HSE06 predicts that Mn2CaRb3Br9 (P-3m1) has a calculated minimum direct band gap of 4.94 eV.
HSE06 gives C16H28N10NiO10 (P-1) a calculated minimum direct band gap of 4.97 eV.
HSE06 gives ordered AlSb0.5As0.5 (P-4m2) a calculated minimum direct band gap of 1.33 eV, a calculated Eg (with SOC) of 1.14 eV and a calculated smallest same-k valence-to-conduction gap with SOC of 1.14 eV.
HSE06 predicts that C2H10CeCl3O3 (P-1) has a calculated minimum direct band gap of 4.66 eV.
HSE06 predicts that Fr2TiS3 (Cmcm) has a calculated minimum direct band gap of 2.28 eV, a calculated Eg (with SOC) of 2.28 eV and a calculated smallest same-k valence-to-conduction gap with SOC of 2.28 eV.
r2SCAN predicts that ScGaO3 (Pnma) has a calculated minimum direct band gap of 5.20 eV.
HSE06 predicts that ZnEu2BaO5 (Pnma) has a calculated minimum direct band gap of 2.96 eV.
HSE06 gives Mo2WTe4S2 (P3m1) a calculated minimum direct band gap of 0.11 eV and a calculated Eg (with SOC) of 0.00 eV.
HSE06 predicts that NiFeS4 (P21/c) has a calculated minimum direct band gap of 2.19 eV.
HSE06 predicts that C3H3N5O4 (P2_1/c) has a calculated minimum direct band gap of 4.41 eV and a calculated Eg (with SOC) of 4.33 eV.
HSE06 predicts that Be2(BO3)(OH)·H2O (P1) has a calculated minimum direct band gap of 7.71 eV and a calculated Eg (with SOC) of 7.48 eV.
HSE06 predicts that MgSrF4 (Cmc2_1) has a calculated minimum direct band gap of 9.15 eV.
HSE06 predicts that Rb2NpCl6 (Fm-3m) has a calculated minimum direct band gap of 3.59 eV.
r2SCAN predicts that Mo2YRbO8 (P-3m1) has a calculated minimum direct band gap of 4.52 eV.
In the lab, SnSe (orthorhombic (GeS-type, Pnma)) shows a smallest direct gap of 1.07 eV (single crystal, 20 K, photoreflectance). r²SCAN+rVV10 gives alpha-SnSe (spin polarisation off) a calculated minimum direct band gap of 1.13 eV.
HSE06 gives GaInAsP (R3m) a calculated minimum direct band gap of 0.71 eV, a calculated Eg (with SOC) of 0.59 eV and a calculated smallest same-k valence-to-conduction gap with SOC of 0.59 eV.